Calculated properties

We ran r²SCAN+rVV10 on Na2BaCeCl8 [P2/m] and found that its electrons per atom (filled shells, Ba 5p) is 6.0, its band centre from the valence band top (filled shells, Ba 5p) is -10.63 eV, its electrons per atom (filled shells, Ce 5d) is 1.8, its electrons per atom (filled shells, Ce 4f) is 1.0, its band centre from the valence band top (filled shells, Ce 4f) is -1.58 eV and its electrons per atom (filled shells, Cl 3p) is 5.5.

When O-vacancy-assisted migration of O-site N in La2O3 (hexagonal, 1- charge state) is calculated with RPA+ on HSE06's orbitals (remark: At the highest saddle the closed shell isn't the lowest electronic state; this method missed its lab check), the migration barrier (within the (0 0 1) plane) is 2.06 eV.

We ran PBEsol on NbFeSb [F-43m] and found that its volume is 17 Å³/atom.

When a neutral Cu-site vacancy in Rb2CuVS4 [Fddd] (Cu-rich) is calculated with r²SCAN+rVV10, the unrelaxed formation energy is 2.10 eV.

We ran r²SCAN+rVV10 on cubic Nb3Sn(100) on top of hexagonal BaAg5(11-21) and found that its work of separation is 2.27 J/m², its shortest distance across is 2.85 Å and its contact potential is 0.881 eV.

We ran r²SCAN and r²SCAN+rVV10 on Ba4As2S [I-42d] (remark: signs depend on the cell's orientation) and found that its ions' part of the Pockels coefficient (r63) is -0.76 pm/V and its ions' part of the Pockels coefficient (r41) is -0.80 pm/V.

We ran HSE06 on La3Au3Bi4 [I-43d] and found that its lattice thermal conductivity in its best direction at 300 K by the Boltzmann equation in HSE06 is 1.57 W/(m K).

When Li2CuW2O8 [P-1] is calculated with r²SCAN+U, the largest atomic moment is 0.73 μB, the magnetisation is 0.00 T and the lead of parallel spins over the best other order is -1 meV per magnetic atom. In experiments on it, the ordered moment is 0.65 μB (for Cu, 1.5 K, neutron powder diffraction).